DFT results

Task: estimate the r2SCAN result for MgCd2Se3 in Cmc21 (-1% biaxial strain in the (001) plane) (remark: without LO-TO splitting).
Answer: ω_max(Γ) 286 1/cm

Task: estimate the PET-OMat-S (machine-learned potential) result for tetragonal PtTi₂Si₂ in P4/mbm (remark: without LO-TO splitting).
Answer: ω_max(Γ) 474 1/cm

Q: What does r2SCAN give for tetragonal CuAu₃ in I4/mmm (-2.4% (100) biaxial strain) (remark: without LO-TO splitting)?
A: The ω_max(Γ) is 163 1/cm.

Task: estimate the r2SCAN+rVV10 result for Ba2SeS6 in P-1 (remark: without LO-TO splitting).
Answer: ω_max(Γ) 477 1/cm

Task: estimate the r2SCAN result for triclinic AlInBeTeSe₃ in P1 (remark: without LO-TO splitting).
Answer: ω_max(Γ) 462 1/cm

Task: estimate the PBEsol result for tetragonal HfFeMnGe₂ in I4̄m2 (remark: without LO-TO splitting).
Answer: ω_max(Γ) 315 1/cm

In experiments on PtCoO2 (R-3m), the highest zone-centre phonon is 728 cm⁻¹ (delafossite, A1g, highest of Raman-active modes only, Raman scattering).
Q: What does r2SCAN+U give for PtCoO₂ delafossite (remark: without LO-TO splitting)?
A: The ω_max(Γ) is 745 1/cm.

Experimentally, unstrained Mg2GeO4 (Fd-3m) has a highest zone-centre phonon of 777 cm⁻¹ (powder, Raman).
Q: What does HISS give for Mg2GeO4 in Fd-3m (+3% uniaxial strain along [001]) (remark: without LO-TO splitting)?
A: The ω_max(Γ) is 806 1/cm.